We ran PET-OMAD-S (machine-learned potential) on wurtzite BN and found that its cell volume per atom is 6 Å3/atom. As measured, BN (F-43m) has a volume of 5.91 Å³/atom (diffraction).